Formula; Symmetry; Method; Result; expt.
LiGdS₂; R3̄m; DFT-r2SCAN; Curie–Weiss θ -10 K; -
spinel MnSc₂Se₄; -; DFT-r2SCAN; Curie–Weiss θ -34 K; Curie-Weiss temperature = -18.4 K (by magnetic susceptibility, on a polycrystal)
CaRuVO₆; P3̄1c; DFT-r2SCAN; Curie–Weiss θ -108 K; -
Gd3YFe4O12; Pm; DFT-r2SCAN; "Curie–Weiss θ -343 K; magnon bandwidth W 98 meV"; -
12H-Na₂Ba₆Cr₂Ru₂O₁₇; -; DFT-r2SCAN; Curie–Weiss θ -240 K; -
CoV₃O₈; P1; r2SCAN+U; Curie–Weiss θ -19 K; -
CrVMo₂O₆; R3; DFT-r2SCAN; Curie–Weiss θ -516 K; -
Cs₃KMn₂Cl₈; P3̄m1; r2SCAN+U+rVV10; Curie–Weiss θ -3.1 K; -
La₂CoAgN; P4/mmm; DFT-r2SCAN; Curie–Weiss θ 488 K; -
NaLiTcF₆; P3̄1c; DFT-r2SCAN; Curie–Weiss θ 0.074 K; -
Ca₂MnHfO₆; P2₁/c; r2SCAN+U; Curie–Weiss θ -33 K; -
SrFeGaP; P4/nmm; DFT-r2SCAN; Curie–Weiss θ -1000 K; -
Li₅NiCl₈; Cmmm; r2SCAN+U; Curie–Weiss θ 4.6 K; -
KCr(SeO₄)₂; C2/m; DFT-r2SCAN; Curie–Weiss θ -28 K; -
Rb₂AgGdCl₆; Fm3̄m; r2SCAN+rVV10; Curie–Weiss θ -0.74 K; -
SrIn₂CrF₈; P1̄; r2SCAN+U; Curie–Weiss θ -0.31 K; -